Simulation summary

r2SCAN run on Sc4SbS2 (C2/m, no. 12) finished: volume = 22 A^3/atom
r2SCAN run on V6RhPd (Pm-3) finished: volume = 14 A^3/atom
GAM run on AuCuBr6 (R-3, no. 148) finished: volume = 30 A^3/atom
HSE06 run on Ag4Au4Al (Cm, no. 8) finished: volume = 17 A^3/atom
r2SCAN+U run on Zn2MnF6 (R3, no. 146) finished: volume = 13 A^3/atom
HSE06 run on AuIn (Pnma) finished: volume = 21 A^3/atom
PET-OMat-S (machine-learned potential) run on MgCo6P4 (P-6m2) finished: volume = 11 A^3/atom; vs measured: volume 11.62 Å³/atom (diffraction)
r2SCAN run on Li2Ti2CoIrGe2 (P-4m2, no. 115) finished: volume = 13 A^3/atom